Calculated properties

formula & space group & system & theory & remark & cell volume per atom [A^3/atom] & observed \\
\hline
Sr4Al5Zn & #38 & - & SevenNet-0 (machine-learned potential) & doubtful: it relaxed to a cell whose proportions differ from the given one's by over 8% & 30.4 & - \\
Gd2Si2O7 & #14 & - & BEEF-vdW & - & 12.4 & Gd2Si2O7 (P-1): volume = 12.29 Å³/atom (diffraction) \\
BaGa2Si2 & #62 & - & DFT (r2SCAN) & - & 22.8 & - \\
SrTiO2 & P4mm & - & r2SCAN+U & - & 14.9 & - \\
RuAuZn2 & #123 & - & DFT (r2SCAN) & - & 14.3 & - \\
chalcopyrite MgGeP2 & - & - & r2SCANh & - & 21.9 & - \\
SrMg2H6 & P4/mmm & at 16 GPa & DFT-PBEsol & - & 9.8 & - \\
Hf2RhAg3 & P4mm & - & DFT (r2SCAN) & - & 17.8 & - \\